Experimentally, Mg2Si (Fm-3m) has a band gap of 0.77 eV (antifluorite, 0 K, indirect). Calculations on Mg2Si (Fm-3m) with WC (remark: doubtful: the gap is so narrow that the bands may be crossed or inverted) yield a calculated band gap of 0.13 eV.
With r2SCAN + spin-orbit coupling, we obtain for n-type carriers in BiIn$_{2}$S$_{4}$ (Imma) (remark: The undoped crystal's own electrons and holes change the coefficient by 10 μV/K or more up to 10²¹ per cm³ at 300 K, up to 10²¹ at 600 K and up to 10²¹ at 900 K, and the second set's often at heavier doping and lower temperature too. Those values hang on the overlap, and on giving electrons and holes the same relaxation time. r2SCAN can close a real gap. HSE06 gives these bands no gap) a Seebeck coefficient at 600 K (doping 1e+18 per cm³) of -6 μV/K, a Seebeck coefficient at 600 K (doping 1e+19 per cm³) of -6 μV/K, a Seebeck coefficient at 600 K (doping 1e+20 per cm³) of -6 μV/K and a Seebeck coefficient at 600 K (doping 1e+21 per cm³) of -2 μV/K.
With G₀W₀@r2SCAN, before the exciton, we obtain for alpha-CaAlF$_{5}$ a calculated band gap by G0W0, before the exciton of 12.48 eV.
Calculations on SrTl (110) [Pm-3m] deposited on BeTe (110) [F-43m] with r2SCAN+rVV10 with HSE06 band edges (remark: this method failed a lab check: a barrier's change between two metals on one substrate) yield an electron barrier of 1.11 eV and a hole barrier of 1.28 eV.
Calculations on ZnIn$_{4}$P$_{4}$S (R3m) with DFT-HSE06 yield a calculated band gap of 1.36 eV.
Calculations on Mn6N5 (C2/m) with DFT-r2SCAN yield an energy of formation of -0.58 eV per atom.
With DFT-r2SCAN, we obtain for TaAsO4 (Pnna) a calculated least direct gap of 3.37 eV and a calculated band gap with spin-orbit coupling of 3.31 eV.
Calculations on C2As2F12N2Te4 (P21/c) with optB86b-vdW yield a calculated band gap of 1.66 eV.
With DFT-r2SCAN, we obtain for V$_{6}$WAl (Amm2) an electrons per atom (filled shells, V 3d) of 4.0, a band centre from the Fermi level (filled shells, V 3d) of -1.41 eV, an electrons per atom (filled shells, W 5d) of 5.1, a band centre from the Fermi level (filled shells, W 5d) of -2.24 eV, an electrons per atom (filled shells, Al 3p) of 2.6 and a band centre from the Fermi level (filled shells, Al 3p) of -2.77 eV.
With r2SCAN + spin-orbit coupling, we obtain for free holes in BiSc$_{3}$S$_{6}$ (P2$_{1}$/m) a highest power factor over relaxation time (300 K) of 5.5 ×10¹⁰ W/(m K² s), a highest power factor over relaxation time (600 K) of 12 ×10¹⁰ W/(m K² s) and a highest power factor over relaxation time (900 K) of 18 ×10¹⁰ W/(m K² s).
Calculations on AgPd$_{2}$F$_{11}$ (Ibam) with r2SCAN+rVV10 yield a nearest neighbours (Pd–F) of 1.84 Å and a nearest neighbours (Ag–F) of 2.02 Å.
Calculations on CaCuIn4 (Cmcm) with DFT-r2SCAN yield an electrons per atom (filled shells, Cu 3d) of 9.7, a band centre from the Fermi level (filled shells, Cu 3d) of -3.60 eV, an electrons per atom (filled shells, In 5s) of 1.2, a band centre from the Fermi level (filled shells, In 5s) of -5.54 eV, an electrons per atom (filled shells, In 5p) of 2.3 and a band centre from the Fermi level (filled shells, In 5p) of -3.23 eV.
Calculations on ScTiV$_{2}$O$_{6}$ (R3) with r2SCAN+U yield a nearest neighbours (Ti–O) of 1.92 Å, a nearest neighbours (Sc–O) of 2.03 Å and a nearest neighbours (V–O) of 2.03 Å.
When Li3N (P6/mmm) is measured, the band gap is 2.2 eV (300 K). With B3LYP, we obtain for alpha-Li$_{3}$N (at the r²SCAN equilibrium geometry) a calculated band gap of 2.67 eV.
Calculations on SmRhSn (P-62m) with DFT-r2SCAN yield a thermal pressure at 300 K (a) of 4.0 MPa/K, a thermal pressure at 300 K (b) of 4.0 MPa/K and a thermal pressure at 300 K (c) of 3.3 MPa/K.
Calculations on L12 FePt$_{3}$ with DFT-r2SCAN yield a log moment slope with log volume of 0.31 and a hydrostatic bulk modulus of 250 GPa.
With AM05, we obtain for Cs3Li2Br5 (Imm2) a mean electron mass of 0.34 electron masses.
Calculations on NiCo$_{2}$SiGe (P-6m2) with DFT-PBEsol yield a bulk modulus of 205 GPa.
Calculations on Ba$_{2}$AlRuO$_{6}$ (Fm-3m) (T = 600 K) with DFT-r2SCAN yield a frequency below which heat is carried in 100 nm grains (50%) of 91 cm-1 and a frequency below which heat is carried in 100 nm grains (90%) of 327 cm-1.
With DFT-HSE06, we obtain for TaW$_{3}$ (Immm) (remark: doubtful: it includes the strain energy of another functional's geometry) an energy of formation of -0.10 eV per atom.
With DFT-r2SCAN, we obtain for Ti4GeC2Sb (P-6m2) (remark: metallic, and in good metals electrons carry most of the heat) an electronic thermal conductivity by Wiedemann Franz at 300 K of 31 W/(m K), a bulk over shear modulus of 1.70, a longitudinal sound speed of 6.77 km/s, a transverse sound speed of 3.89 km/s, a mean sound speed of 4.32 km/s, a Debye temperature of 532 K and a minimum lattice thermal conductivity of 1.4 W/(m K).
With r2SCAN+rVV10, we obtain for NbOICl$_{2}$ (C2) a hole mass (along b) of 1.1 m_e, a hole mass (at 17° from the normal to the bc plane) of 5.0 m_e and a hole mass (at 17° from c) of 48 m_e.
With DFT-r2SCAN, we obtain for CdSiN$_{2}$ (I-42d) (biaxially strained by -0.75% in the (001) plane) an energy relative to the unstrained cell of 0.984 meV/atom and a mean in-plane stress, positive in tension of -1.679 GPa.
Measurements on BaS2 (C2/c) find a band gap of 2.72 eV (nanostructure, diffuse reflectance). With DFT-HSE06, we obtain for BaS$_{2}$ (I4/mcm) a calculated band gap of 2.37 eV.
With DFT-r2SCAN, we obtain for KNaSnF$_{6}$ (Pna2$_{1}$) an electronic permittivity of 1.90, an ionic permittivity of 2.88, a refractive index of 1.38, a birefringence of 0.007, a reflectance below the gap of 0.025 and an electronic polarisability of 7.88 Å³ per formula unit.
Calculations on Cs$_{2}$Au$_{2}$PaTe$_{4}$ (C2/m) with r2SCAN+rVV10 shifted to the HSE06 gap yield a refractive index at long wavelengths of 2.64, an electronic permittivity of 6.98, a refractive index at 589 nm of 3.23, a birefringence at long wavelengths of 0.469 and an onset of direct absorption at 1 per μm of 1.70 eV.
With r2SCAN with HSE06 band edges, we obtain for a substitutional nitrogen impurity at the oxygen site (N$_{O}$) in YAP (YAlO$_{3}$) (8d: 0.21, 0.54, 0.71) (remark: further charges may be stable) a zero phonon line (electron capture at charge 0) of 4.87 eV.
With DFT-r2SCAN, we obtain for CaBiTe$_{2}$Br (C2/m) an energy of formation of -1.17 eV per atom.
Calculations on Y3FeO6 (Cmc21) with r2SCAN+U and HSE06 yield an electronic permittivity of 3.92, an ionic permittivity of 9.79, a refractive index of 1.98, a birefringence of 0.049, a reflectance below the gap of 0.108 and an electronic polarisability of 15.7 Å³ per formula unit.
With r2SCAN+U and HSE06, we obtain for GdMn$_{3}$V$_{4}$O$_{12}$ (R-3) (remark: has imaginary modes) an electronic permittivity of 7.25, a refractive index of 2.69, a birefringence of 0.061, a reflectance below the gap of 0.210, an electronic polarisability of 33.3 Å³ per formula unit and a highest polar longitudinal frequency of 619 cm-1.
Calculations on Sc$_{3}$MgO (Cm) with DFT-r2SCAN yield a bulk modulus of 74 GPa.
With r2SCAN+rVV10, we obtain for Ra$_{2}$SiSe$_{2}$S$_{2}$ (P2$_{1}$/m) an energy above hull of 0.0 meV/atom, a cohesive energy of 4.59 eV/atom, a density of 5.53 g/cm³ and a formation energy with spin-orbit coupling of -1.774 eV/atom.